Calculated properties

At the r2SCAN meta-GGA level, BiSc<sub>2</sub>O<sub>2</sub> in I4/mmm, #139 shows an ε<sub>2</sub>^inter(0.5 eV) of 14, an ε<sub>2</sub>^inter(0.75 eV) of 2.7, an ε<sub>2</sub>^inter(1 eV) of 1.0, an ε<sub>2</sub>^inter(1.25 eV) of 0.47, an ε<sub>2</sub>^inter(1.5 eV) of 1.1 and an ε<sub>2</sub>^inter(2 eV) of 3.9. According to r2SCAN meta-GGA, VPd4Pt4 in I4/mmm has a DOS at E<sub>F</sub> of 1.17 per eV per atom. According to HSE06 hybrid DFT, NiIr<sub>7</sub> in Fm-3m, #225 has a minimum optical phonon frequency ω<sub>min</sub> at the Γ point (imaginary modes negative) of 97.21 cm-1. According to DFT (PBEsol), Ca4Zr3O10 in I4/mmm has a volume per atom of 14 Å3/atom. According to sX-LDA, As in P4<sub>2</sub>/mnm, #136 has a calculated bandgap of 0.0 eV. Experimentally, As (grey amorphous) has a band gap of 1.2 eV (300 K). According to r2SCAN+rVV10, a Sr<sub>3</sub>P<sub>2</sub>O<sub>8</sub>(0001)/InGaSb<sub>2</sub>(100) [zincblende (110)] stack has a work of separation W<sub>sep</sub> of 0.24 J/m2, a minimum distance across the interface d<sub>min</sub> of 3.33 angstrom and an interfacial dipole energy of -0.36 eV. At the r2SCAN meta-GGA level, CrSnSeF<sub>2</sub> in P4/mmm, #123 shows a DOS at E<sub>F</sub> of 0.18 per eV per atom. At the r2SCAN+rVV10 level, CaLaBi<sub>6</sub> in P4/mmm, #123 (remark: metallic, and in good metals electrons carry most of the heat) shows a bulk-to-shear modulus ratio of 4.34, a longitudinal speed of sound of 2.72 km s⁻¹, a transverse speed of sound of 1.14 km s⁻¹, a Debye sound velocity v<sub>D</sub> of 1.29 km s⁻¹, a Debye temperature of 123 K and an amorphous limit of the lattice thermal conductivity of 0.28 W m⁻¹ K⁻¹. According to r2SCAN+rVV10, C4H3KN2O2S in P2/c has a G of 11.8 GPa, an E of 30.8 GPa, a Poisson's coefficient ν of 0.30, a ρ<sub>calc</sub> of 2.00 g/cm³, a bulk modulus under hydrostatic loading of 23.3 GPa and a Ranganathan–Ostoja-Starzewski anisotropy index of 2.0. According to r2SCAN meta-GGA, Nd<sub>2</sub>Ni<sub>2</sub>Cd in P4/mbm, #127 has a volume-normalised absorption cross-section of a small spherical particle in water over 400–700 nm of 17 μm²/μm³ and a volume-normalised absorption cross-section of a small spherical particle in water over 700–1350 nm of 4.7 μm²/μm³. According to r2SCAN+rVV10, non-crystalline Se-Ag-Ge-Sb (18 at.% Ag, 17 at.% Ge and 17 at.% Sb, balance Se) (remark: a learned potential made the glass) has a volumetric mass density of 5.652 g/cm³, an E of 26.845 GPa, an average coordination number of 3.513, an avg. bond length of 2.623 angstrom and an E<sub>form</sub> of -0.128 eV atom⁻¹. According to r2SCAN meta-GGA, bixbyite In<sub>2</sub>O<sub>3</sub> has a volume per atom of 13 Å3/atom. In experiments on it, the volume is 12.94 Å³/atom (diffraction).